Computed values

Formula  Symmetry  Case  experimental value  Theory  Result
ordered HfSe₁.₅S₀.₅  P3̄m1  -  -  r2SCAN+rVV10  heat capacity at constant volume (50 K) 24.0 J/(mol K); heat capacity at constant volume (100 K) 48.9 J/(mol K); heat capacity at constant volume (200 K) 66.0 J/(mol K); heat capacity at constant volume (298 K) 70.8 J/(mol K); heat capacity at constant volume (600 K) 73.8 J/(mol K); heat capacity at constant volume (1000 K) 74.4 J/(mol K)
ordered La₃AsTe₀.₅S₁.₅  C2/m  -  -  r2SCAN+rVV10  distance to the convex hull 29 meV atom⁻¹; cohesive energy Ec 5.76 eV/atom; N(EF) 0.41 per eV per atom; γ_bare 5.82 mJ/(mol K²); theoretical density 5.97 g/cc; formation enthalpy with spin-orbit coupling -2.155 eV/atom
W3O7F  Cmmm  -  -  r2SCAN+U  distance to the convex hull 11 meV atom⁻¹; N(EF) 0.11 per eV per atom; γ_bare 2.9 mJ/(mol K²); theoretical density 8.79 g/cc; total DOS at the Fermi energy calculated with SOC 0.11 per eV per atom
ErB2C2  P4/mbm  -  -  r2SCAN  S_vib at 50 K 5.0 J/(mol K); S_vib at 100 K 18.0 J/(mol K); S_vib at 200 K 44.0 J/(mol K); S_vib at 298 K 68.5 J/(mol K); S_vib at 600 K 129.5 J/(mol K); S_vib at 1000 K 185.5 J/(mol K)
Cu₄PdO₅  P4₂/m  -  -  r2SCAN, quasi-harmonic to first order, at constant pressure, with the electrons' part, if any  constant-pressure heat capacity Cp at 300 K computed with the r2SCAN functional 197 J/(mol K)
Ta₂V₃Mo  R3̄m  -  -  r2SCAN  distance to the convex hull 0.0 meV atom⁻¹; cohesive energy Ec 6.11 eV/atom; N(EF) 0.33 per eV per atom; γ_bare 4.68 mJ/(mol K²); theoretical density 10.96 g/cc; formation enthalpy with spin-orbit coupling -0.182 eV/atom
Co₈Sn  I4/mmm  (101) facet, thickness t = 9.7 Å  -  PBEsol+DMFT  γel 218.88 mJ/(mol K²)
HfTiMnIr  F4̄3m  -  -  r2SCAN  cohesive energy Ec 5.96 eV/atom; N(EF) 0.17 per eV per atom; γ_bare 1.64 mJ/(mol K²); theoretical density 12.89 g/cc; formation enthalpy with spin-orbit coupling -0.619 eV/atom
GdNi₅Si₃  Pnma  -  -  r2SCAN  distance to the convex hull 0.0 meV atom⁻¹; cohesive energy Ec 5.28 eV/atom; N(EF) 0.46 per eV per atom; γ_bare 9.63 mJ/(mol K²); theoretical density 7.66 g/cc
SrCo₂Al₉  I4₁/amd  -  SrCo2Al9 (P6/mmm): density = 3.49 g/cm³ (single crystal, measured density); SrCo2Al9 (P6/mmm): Sommerfeld coefficient = 4.99 mJ/(mol K²) (at low temperatures, from the heat capacity, on single crystals)  r2SCAN  distance to the convex hull 89 meV atom⁻¹; cohesive energy Ec 3.94 eV/atom; N(EF) 0.45 per eV per atom; γ_bare 12.6 mJ/(mol K²); theoretical density 3.86 g/cc
MgNi₅  Cmmm  -  -  r2SCAN  distance to the convex hull 72 meV atom⁻¹; cohesive energy Ec 4.17 eV/atom; N(EF) 0.94 per eV per atom; γ_bare 13.26 mJ/(mol K²); theoretical density 7.76 g/cc
ScHfSb  P4/nmm  -  -  r2SCAN, harmonic  upper bound over lower bound of the lowest forbidden phonon frequency range (DFT-r2SCAN, 1 if there is none) 1; r2SCAN ZPE 26.4 meV atom⁻¹; r2SCAN phonon entropy Sph(298 K) 110.4 J/(mol K)